- chalcopyrite ZnGeP2 (I-42d), interstitial P, in the growth that favours it most: r2SCAN with HSE06 band edges defect formation energy at the valence band maximum (q = -3) 9.11 eV
- F-43m ZnTe(110) on P21/c BaO2H2(001): r2SCAN+rVV10 with HSE06 band edges ΔE$_v$ (film relative to the substrate) 1.75 eV, ΔE$_c$ (film relative to the substrate) -2.69 eV
- orthorhombic Y$_2$Rh (Pnma): r²SCAN avg. Bader vol. (Y) 18.2 Å3, avg. Bader vol. (Rh) 37.1 Å3
- Ti3Co2Ga (P4/mmm): r²SCAN absorption cross section per particle volume (C$_{abs}$/V) for a small sphere immersed in water, 400 to 700 nm 9.7 μm²/μm³, absorption cross section per particle volume (C$_{abs}$/V) for a small sphere immersed in water, 700 to 1350 nm 4.6 μm²/μm³
- orthorhombic Hf$_2$TiFe$_4$Ge$_4$ (Immm): MACE-MPA-0 (machine-learned potential) ΔH$_f$ -0.4 eV atom⁻¹
- rhombohedral KLaS$_2$ (potassium lanthanum sulfide) (R-3m), holes: r2SCAN + SOC maximum S²σ/τ at 300 K 20 ×10¹⁰ W/(m K² s), maximum S²σ/τ at 600 K 38 ×10¹⁰ W/(m K² s), maximum S²σ/τ at 900 K 48 ×10¹⁰ W/(m K² s)
- triclinic C$_{11}$H$_9$CuIN$_3$O (P-1): r2SCAN + SOC (remark: The undoped crystal's own electrons and holes change the coefficient by 10 μV/K or more up to 10¹⁹ per cm³ at 900 K, and the second set's often at heavier doping and lower temperature too. Those values, of which some even have their sign reversed, hang on the gap, and on giving electrons and holes the same relaxation time. r2SCAN usually makes a gap too narrow. HSE06 gives these bands a gap of 2.62 eV; The holes are so heavy that they may hop rather than move in bands, which the calculation assumes) intrinsic thermopower at 900 K with a scattering rate proportional to the density of states -772 μV K⁻¹
- monoclinic Y$_6$SbAs$_2$Se$_3$ (C2/m): r2SCAN+rVV10 bare Drude plasma energy 4.05 eV, minimum Drude plasma frequency over polarization directions 3.54 eV, lowest volume plasmon energy E$_p$ 1.60 eV, width of the transparent region above the plasmon frequency 0.03 eV, total solar absorptance of an opaque surface 55 %, luminous transmittance of a 10 nm thick film 68 %
- trigonal Ag$_3$Ga$_3$S$_3$Te$_2$Se (P31m): r2SCAN+D3(BJ) lowest optical-branch frequency at the BZ center (negative for an imaginary mode) -39.34 cm⁻¹
- cubic IrPTe (P2$_1$3), 193Ir Mössbauer spectrum: r²SCAN Ir Mössbauer isomer shift with respect to iridium metal -0.19 mm/s
- F-43m AlSb(100)/I4/mcm SrS$_2$(112) stack, coincidence cell 2: r2SCAN+rVV10 with HSE06 band edges ΔE$_v$ (film relative to the substrate) 1.00 eV, ΔE$_c$ (film relative to the substrate) 0.183 eV
- Na5USe5 (C2/m, monoclinic): r2SCAN+rVV10 shifted to the HSE06 gap refractive index at 589 nm in a direction 10° from the a axis 2.70, index of refraction at 589 nm for light polarized 29° from the c-axis 2.83, n(589 nm, E nearly ⊥ ac) 3.07
- trigonal Zn$_6$Se$_5$S (P31m): PBEsol volume per atom 22 A^3/atom
- BiScS2 (C2/c): r2SCAN+rVV10 reflectance dip wavelength 720 nm, minimum reflectance of the dip 28 %
- La3Ag4Al2 (C2/m): r²SCAN occupation n_5d per La atom 2.2, occupied La 5d band center relative to the Fermi level -2.00 eV, occupation n_4f per La atom 0.2, occupied La 4f band center relative to the Fermi level -1.51 eV, occupation n_4d per Ag atom 9.7, occupied Ag 4d band center relative to the Fermi level -5.18 eV
- triclinic Pt$_8$PdCu$_2$ (P-1), neutral Pd-on-Cu antisite defect, 33-atom supercell, elemental reference states: HSE06 (remark: doubtful: it includes the strain energy of another functional's geometry) formation energy E$_f$ 0.4 eV
- KTbTe4 (P4/nbm), (110) surface: PBEsol surface formation energy 0.4 J/m2
- tetragonal CuPS$_3$ (P4$_2$/mnm): HSE06 theoretical E$_{gap}$ 2.2 eV [experiment: band gap = 2.2 eV (298 K, UV-vis diffuse reflectance)]
- Y3In3ZrSe8 (R-3m): r2SCAN+rVV10 pressure coefficient of the band gap dE_g/dP -183 meV/GPa, theoretical volume deformation potential of the band gap a$_V$ 6.68 eV, theoretical volume deformation potential of the minimum direct band gap 6.68 eV, bulk modulus B 36.5 GPa
- Mn14RuCo (P4/mmm): PBEsol volume per atom 11 A^3/atom
- adelite (CaMg(AsO$_4$)(OH)): r²SCAN net spin moment 0.0 μ_B/atom
- NaBaTiBiO6 (F-43m), +0.5% biaxial strain in the (001) plane: PBEsol energy difference ΔE with respect to the unstrained lattice 0.548 meV atom⁻¹, mean in-plane stress (negative in compression) 1.610 GPa
- monoclinic AgSn$_2$Sb (P2/m), P2/m ordered phase, 67% dissimilar pairs: PBEsol (remark: doubtful) average DOS within approximately ±0.4 eV of the Fermi level 0.527 states/eV per atom, energy relative to the R-3m ordering 69.10 meV atom⁻¹
- monoclinic Tl$_2$Ac$_2$NpS$_6$ (C2/m), 237Np Mössbauer spectrum: r2SCAN+rVV10 Np Mössbauer shift δ (w.r.t. NpAl$_2$) -3 mm/s
- tetragonal Ir$_2$AuSi$_2$ (I4/mmm): PET-OMAD-S (machine-learned potential) bulk modulus B$_0$ 204 GPa
- F-43m GaSb(110)/Fd-3m La$_2$Hf$_2$O$_7$(110) stack: r2SCAN+rVV10 with HSE06 band edges ΔE$_v$ (film relative to the substrate) 3.42 eV, ΔE$_c$ (film relative to the substrate) -1.87 eV
- beta-Si3N4 (P63/m), Bi on Si's site, in the growth that favours it most: r2SCAN with HSE06 band edges defect formation energy at the valence band maximum (q = +1) 5.07 eV, defect formation energy at the valence band maximum (q = -1) 8.84 eV, defect formation energy at the valence band maximum (q = -2) 13.68 eV, defect formation energy at the valence band maximum (q = -3) 18.92 eV
- triclinic Ca$_5$Ge$_3$O$_{11}$ (P-1): r²SCAN bulk modulus B$_0$ 81 GPa
- triclinic Ge$_4$Se$_5$O$_3$ (P1): vdW-DF-cx (remark: doubtful) directional harmonic mean hole mass ⟨1/m$_h$*⟩⁻¹ 1.751 m_e
- orthorhombic Ti$_6$ZnIn$_5$ (Cmmm): r²SCAN volume per atom 19 A^3/atom
- AgAl3 (R-3m): r²SCAN DOS at E$_F$ 0.32 per eV per atom
- orthorhombic Al$_2$Te$_2$Se (Imm2): r2SCAN+rVV10 RMS atomic displacement (Al, a axis, 298 K) 0.112 Å, √⟨u_b²⟩ of Al at 298 K 0.108 Å, √⟨u_c²⟩ of Al at 298 K 0.115 Å, RMS atomic displacement (Te, a axis, 298 K) 0.103 Å, √⟨u_b²⟩ of Te at 298 K 0.107 Å, √⟨u_c²⟩ of Te at 298 K 0.111 Å